Formula; Space group; Case; Method; Remark; Result; experiment
monoclinic Zn2MgBa2; C2/c, No. 15; -; r2SCAN; -; "Ba 5d partial density of states at the Fermi level per eV per Ba atom 1.41; Zn 3d partial density of states at the Fermi level per eV per Zn atom 0.006"; -
TaN(10-11) (P-62m) deposited on orthorhombic Na2PtO2(011); -; -; r2SCAN+rVV10; -; "shortest interfacial contact distance 2.13 Å; interface dipole 3.33 eV"; -
NiFeCo6; Cmmm; -; PET-OMat-S (machine-learned potential); -; softest optical mode frequency at q = 0 (negative if unstable) 123.2 1/cm; -
hexagonal BiSeBr; P63mc, No. 186; +2.25% (0001) biaxial strain, out-of-plane dimension fixed; HSE06+D3; -; "avg. NN distance rNN 2.924 Å; min. Bi–1NN distance 2.851 Å; longest Bi–neighbour distance in the first coordination sphere 3.070 Å"; -
KZrAsO5; C2/c; -; SevenNet-l3i5 (machine-learned potential); -; softest optical mode frequency at q = 0 (negative if unstable) 68.57 1/cm; -
orthorhombic Sn2GeTe3; Pnma, No. 62; -; strained cells' stresses (r2SCAN); -; longitudinal modulus CL as entered in AMSET 35 GPa; -
CrAu5; Cmmm; -; r2SCAN; -; "average net Bader charge per Cr atom 1.03 e; average net Bader charge per Au atom -0.21 e"; -
alumotantite (TaAlO4); -; (110) facet, O termination above Al, from the bulk band edges; HSE06; -; surface electron affinity χ 3.61 eV; -
tetragonal Zn7AuLa2; P-4m2, No. 115; -; r2SCAN; -; "CIE 1976 lightness 81; a* value 4; CIELAB b* 2; chroma (C*ab) 4"; -
tetragonal V2O5 (001); P4/nmm, No. 129; -; r2SCAN; -; surface ionisation energy 7.89 eV; -
rhombohedral CrCuSe2; R3m, No. 160; -; r2SCAN; -; largest magnetic moment from the spin density integrated over an atomic sphere 2.95 Bohr magnetons; -
powellite (MoCaO4); -; Mo self-interstitial; r2SCAN with HSE06 band edges; further charges may be stable; "transition level ε(+/0) measured from the VBM 3.69 eV; transition level ε(+/0) measured down from the CBM 1.19 eV"; -
hexagonal Bi2SnMg4Ca; P63/mmc, No. 194; -; HSE06; -; calculated E_gap 0.63 eV; -
CdZn3Se4; P-4m2; -; r2SCAN + SOC; -; SOC-corrected r2SCAN band gap 1.47 eV; CdZn3Se4 (alloy, F-43m): band gap 2.46 eV (film, 15 K, photoluminescence)
orthorhombic AlDyGe; Cmcm, No. 63; -; r2SCAN; -; "ε″ (interband, 0.5 eV) 21; ε″ (interband, 0.75 eV) 21; ε″ (interband, 1 eV) 29; ε″ (interband, 1.25 eV) 25; ε″ (interband, 1.5 eV) 22; ε″ (interband, 2 eV) 23"; -
rhombohedral Ti2SbTe2; R-3m, No. 166; -; r2SCAN+D3(BJ); -; mean density of states in a window of roughly ±0.2 eV centred on EF 0.604 states/eV per atom; -